Calculated properties

MgNi2Sn4 (R-3m) was studied in r2SCAN, where its energy above hull equals 4 meV/atom, its cohesive energy equals 3.61 eV/atom, its states at Fermi level equals 0.33 per eV per atom, its unenhanced Sommerfeld coefficient equals 5.46 mJ/(mol K²), its density equals 7.13 g/cm³ and its formation energy with spin-orbit coupling equals -0.172 eV/atom.

The (110) surface of TiTaNbRh (F-43m) (6.7 Å film) was studied in PBEsol+DMFT, where its electronic heat capacity coefficient γ equals 12.056 mJ/(mol K²).

Within PBEsol+DMFT, Ru2IrCo3Ni2 (Pmmm) (+0.75% biaxial strain in the (001) plane) is found to have an electronic heat capacity coefficient γ of 87.60 mJ/(mol K²).

Within r2SCAN, Zr2NiPd (Amm2) is found to have an energy above hull of 28 meV/atom, a cohesive energy of 5.57 eV/atom, a states at Fermi level of 0.53 per eV per atom, an unenhanced Sommerfeld coefficient of 5.00 mJ/(mol K²) and a density of 8.08 g/cm³.

Within r2SCAN, the Ta-Nb-W compound TaNb₂W₅ (No. 139) is found to have an energy above hull of 18 meV/atom, a cohesive energy of 7.65 eV/atom, a states at Fermi level of 0.42 per eV per atom, an unenhanced Sommerfeld coefficient of 7.84 mJ/(mol K²), a density of 16.13 g/cm³ and a formation energy with spin-orbit coupling of -0.058 eV/atom.

Within r2SCAN+U+rVV10, gamma-FeO(OH) (Cmc21) is found to have a vibrational entropy (50 K) of 2.0 J/(mol K), a vibrational entropy (100 K) of 10.0 J/(mol K), a vibrational entropy (200 K) of 32.4 J/(mol K), a vibrational entropy (298 K) of 54.0 J/(mol K), a vibrational entropy (600 K) of 104.4 J/(mol K) and a vibrational entropy (1000 K) of 147.6 J/(mol K). Experimentally, it has a standard entropy of 65.08 J/(mol K) (at standard temperature, from the subambient heat capacity).

antimony trifluoride (SbF₃) (No. 62) was studied in r2SCAN+rVV10, where its isochoric heat capacity (50 K) equals 26.8 J/(mol K), its isochoric heat capacity (100 K) equals 50.4 J/(mol K), its isochoric heat capacity (200 K) equals 75.6 J/(mol K), its isochoric heat capacity (298 K) equals 86.4 J/(mol K), its isochoric heat capacity (600 K) equals 96.0 J/(mol K) and its isochoric heat capacity (1000 K) equals 98.4 J/(mol K). Experimentally, SbF3 (Ama2) has a heat capacity of 90.2 J/(mol K) (298.15 K).

lanthanum iridium silicide (LaIr₄Si₂) (No. 136) was studied in r2SCAN, where its energy above hull equals 95 meV/atom, its cohesive energy equals 6.77 eV/atom, its states at Fermi level equals 0.46 per eV per atom, its unenhanced Sommerfeld coefficient equals 7.56 mJ/(mol K²), its density equals 14.06 g/cm³ and its formation energy with spin-orbit coupling equals -0.793 eV/atom.

wolframite-type magnesium tungstate (MgWO4) (No. 13) was studied in r2SCAN+U, quasi-harmonic to first order, at constant pressure, with the electrons' part, if any, where its heat capacity at constant pressure at 300 K by r2SCAN+U equals 109.2 J/(mol K). Experimentally, MgWO4 (P2/c) has a heat capacity of 26.14 cal/(mol K) (298 K).

Within r2SCAN+rVV10, mercury vanadium oxide (HgVO₃) (No. 2) is found to have an isochoric heat capacity (50 K) of 28.0 J/(mol K), an isochoric heat capacity (100 K) of 51.0 J/(mol K), an isochoric heat capacity (200 K) of 79.5 J/(mol K), an isochoric heat capacity (298 K) of 95.5 J/(mol K), an isochoric heat capacity (600 K) of 114.5 J/(mol K) and an isochoric heat capacity (1000 K) of 120.5 J/(mol K).

Within r2SCAN, the Mg-Ni-Rh compound Mg₄NiRh₃ (No. 166) is found to have an energy above hull of 9 meV/atom, a cohesive energy of 3.87 eV/atom, a states at Fermi level of 0.45 per eV per atom, an unenhanced Sommerfeld coefficient of 8.56 mJ/(mol K²) and a density of 6.66 g/cm³.

Within r2SCAN+rVV10, amorphous In65Zn35 oxide (remark: a learned potential made the glass) is found to have a vibrational entropy at 300 K of 2.78 k_B per atom and a zero-point energy of 58.4 meV/atom.

Within PBEsol+DMFT, the Co-Pt-Pd compound CoPt₂Pd₃ (No. 155) is found to have an electronic heat capacity coefficient γ of 73.50 mJ/(mol K²).

Within r2SCAN, the Y-Pd-Zn compound Y₃Pd₂Zn₇ (No. 166) is found to have an energy above hull of 69 meV/atom, a cohesive energy of 3.07 eV/atom, a states at Fermi level of 0.55 per eV per atom, an unenhanced Sommerfeld coefficient of 15.6 mJ/(mol K²) and a density of 7.26 g/cm³.

the La-Pd-Cu-Ga compound La₂Pd₃CuGa₄ (No. 115) (uniaxially strained by -1.6% along [100]) was studied in PBEsol+DMFT, where its electronic heat capacity coefficient γ equals 15.90 mJ/(mol K²).

the Zr-Co-Rh-Sn compound ZrCoRhSn (No. 216) was studied in r2SCAN, where its energy above hull equals 6 meV/atom, its cohesive energy equals 5.41 eV/atom, its states at Fermi level equals 0.16 per eV per atom, its unenhanced Sommerfeld coefficient equals 1.52 mJ/(mol K²), its density equals 9.37 g/cm³ and its formation energy with spin-orbit coupling equals -0.629 eV/atom.